Simulation summary

Formula	Space group	Theory	Calculated Eg [eV]	observed
InFeCsH6	P312, No. 149	r2SCAN	1.70	-
orthorhombic CaGeO3 perovskite	-	HSE06+D3	4.23	-
Nb2Mg2O7	P-1, No. 2	HSE06	5.00	-
InAgLiCl3	Imm2, No. 44	HSE06	3.46	-
TaTi2ScN4	P2/m, No. 10	HSE06	0.00	-
Pd4NiFe	Cmmm, No. 65	HSE06	0.00	-
ordered InAs0.5Sb0.5	R3m, No. 160	vdW-DF3-opt2	0.00	InAs0.5Sb0.5 (alloy, zinc blende, F-43m): band gap 0.11 eV (film, 5 K, magneto-infrared transmission)
RuMg2Sc2	I4/mmm, No. 139	r2SCAN	0.00	-